Q: What does DFT (LDA) give for Ga5N2As3 (space group I-4m2)?
A: The average volume per atom is 17.1 Å³ per atom.

Q: What does DFT-r2SCAN give for MnIr7N16 (space group P1)?
A: The average volume per atom is 9.1 Å³ per atom.

Q: What does DFT-r2SCAN give for Hg3Ga2S6 (space group C2)?
A: The average volume per atom is 23.8 Å³ per atom.

Task: estimate the DFT-r2SCAN result for YbCuAs₂ (space group P4/nmm).
Answer: average volume per atom 18.5 Å³ per atom
In the lab, it shows a volume of 17.98 Å³/atom (diffraction).

Q: What does DFT-r2SCAN give for MgSnAsP (space group Cc)?
A: The average volume per atom is 26.3 Å³ per atom.

Q: What does r2SCAN+rVV10 give for C₃H₅N₅O (space group P2₁/c)?
A: The average volume per atom is 9.0 Å³ per atom.
Experimentally, it has a volume of 9.49 Å³/atom (diffraction).

Q: What does r2SCAN+U+rVV10 give for Cr2O5 (space group Pmmn)?
A: The average volume per atom is 12.6 Å³ per atom.

Q: What does DFT-r2SCAN give for Li₇MnTa₈O₂₄ (space group C2/m)?
A: The average volume per atom is 11.1 Å³ per atom.

Q: What does r2SCAN+D4 give for CsYTe₃O₈ (space group R-3)?
A: The average volume per atom is 17.2 Å³ per atom.
In the lab, it shows a volume of 17.48 Å³/atom (298 K, diffraction).

Task: estimate the DFT-PBEsol result for LuGaAl₂O₆ (space group P4/mmm).
Answer: average volume per atom 9.7 Å³ per atom

Task: estimate the r2SCAN+D3(BJ)-ATM result for CsRbK₄Te₂H₂ (space group I4/mmm) (uniaxial strain ε = -4.5% along [110]).
Answer: average volume per atom 31.8 Å³ per atom

Q: What does r2SCAN+rVV10 give for La₄N₂Se₃ (space group Pnma)?
A: The average volume per atom is 25.1 Å³ per atom.

Task: estimate the MACE-MPA-0 (machine-learned potential) result for Ta₃NbRu₂ (space group C2/m).
Answer: average volume per atom 16.6 Å³ per atom

Task: estimate the DFT (LDA) result for Cs₃RbOI₂ (space group Immm) ((001) biaxial strain, ε = +2%).
Answer: average volume per atom 42.0 Å³ per atom

Q: What does DFT (LDA) give for ullmannite-type IrSbS?
A: The average volume per atom is 17.8 Å³ per atom.
When IrSbS (Pca21) is measured, the volume is 18.23 Å³/atom (diffraction).

Q: What does DFT-r2SCAN give for indium antimonide?
A: The average volume per atom is 35.3 Å³ per atom.
When it is measured, the volume is 34.12 Å³/atom (diffraction).